{"formula": "strontium bismuth fluoride Sr2BiF2", "sg": "I4/mmm", "case": "(101) face, film 7.8 angstroms in thickness", "xc": "PET-MAD-S 1.6 (machine-learned potential)", "surface energy σ [J/m²]": 0.70}
{"formula": "Ti3Ta2NbMn6Ge5Si", "sg": "Amm2", "case": "double counting: fixed, bands: r2scan, kelvin: 600", "xc": "r2SCAN+DMFT at 600 K with a fixed double counting", "smaller of the magnetic-ion shares of the valence and conduction band edge states in DMFT, taken as 0 when no gap exists or a wide band sets it [%]": 0.00}
{"formula": "zinc titanium nitride Zn8Ti12N9", "sg": "P-3", "case": "(0001) face", "xc": "RPBE", "remark": "on (0001), next to Zn", "dissociative adsorption barrier of gas-phase H2 (RPBE) [eV]": 1.68, "E_TS for H2 dissociation in RPBE [eV]": 1.68, "DFT-RPBE energy of side-by-side H2 dissociation products [eV]": 0.67}
{"formula": "Pt2TaGa", "sg": "P4/mmm", "xc": "r²SCAN", "average volume per atom [Å³ per atom]": 15.4}
{"formula": "gallium sesquisulfide (Ga2S3)", "sg": "I4_1md", "xc": "HSE", "computed VBM–CBM gap [eV]": 3.75, "experiment": "Ga2S3 (Cc): band gap = 3.2 eV"}
{"formula": "V-Ni-Ga compound V6NiGa", "sg": "Pm-3", "xc": "r²SCAN", "bare conduction-electron plasma energy E_p [eV]": 3.24, "lowest plasmon energy [eV]": 18.73, "quasi-static Q_LSPR (−ε_1/ε_2) at 633 nm": 0.38, "solar absorptance of an opaque sample [%]": 33, "visible transmittance T_vis at a film thickness of 10 nm [%]": 15, "mean interband ε″ (800–2500 nm)": 65}
{"formula": "Rh-Ir-Pd compound RhIrPd2", "sg": "R3m", "xc": "r²SCAN", "mean atoms-in-molecules (AIM) charge on Rh [e]": 0.08, "mean atoms-in-molecules (AIM) charge on Ir [e]": -0.04, "mean atoms-in-molecules (AIM) charge on Pd [e]": -0.02}
{"formula": "ordered CdTe0.5Se0.5(10-12) slab", "sg": "P3m1", "case": "outermost layer a half layer of Se, subsurface Cd, from the bulk band edges", "xc": "HSE", "surface electron affinity (EA) [eV]": 5.39}
{"formula": "4H-Ag", "sg": "P63/mmc", "case": "dilute Si solute", "xc": "r²SCAN", "remark": "it replaces Ag", "solution energy relative to the elemental solute [eV]": 0.78, "enthalpy of solution at saturation [eV]": 0.78, "ΔV [Å³ per solute atom]": -2.9}
{"formula": "cobalt palladium bromide CoPdBr4", "sg": "C2/c", "xc": "r2SCAN+U+rVV10 shifted to the HSE06 gap", "computed E_onset − E_g [eV]": 0.24, "photon energy at which the direct absorption coefficient reaches 10 μm⁻¹ [eV]": 3.14, "direct absorption coefficient at 589 nm [per μm]": 0.00, "photovoltaic efficiency limit of a 0.5 μm film from direct optical transitions [%]": 11.6}
{"formula": "Ag5SF2", "sg": "Cm", "xc": "r²SCAN", "ε_1 at 633 nm": 3.8, "ε_2 at 633 nm": 9.5}
{"formula": "Ag2CdSiSe2Te2", "sg": "C2", "xc": "HSE", "computed VBM–CBM gap [eV]": 1.26}
{"formula": "NaAsS2", "sg": "P2_1/c", "xc": "vdW-DF-cx", "computed min. direct gap [eV]": 1.48, "experiment": "band gap = 2.23 eV"}
{"formula": "palladium platinum selenide Pd3PtSe8", "sg": "R-3m", "xc": "r2SCAN+rVV10", "ε_1 at 633 nm": 8.3, "ε_2 at 633 nm": 22}
{"formula": "Ga2SbP", "sg": "I-42d", "case": "P on Sb's site, in the growth that favours it most", "xc": "r2SCAN with HSE06 band edges", "defect formation energy at the valence band maximum (q = 0) [eV]": 0.18, "defect formation energy at the valence band maximum (q = -2) [eV]": 4.38}
{"formula": "strontium antimonide Sr4Sb3", "sg": "I-43d", "xc": "r2SCAN+rVV10", "Sr 4d PDOS at E_F (states/eV/Sr atom)": 0.34, "Sb 5s PDOS at E_F (states/eV/Sb atom)": 0.008, "Sb 5p PDOS at E_F (states/eV/Sb atom)": 1.45}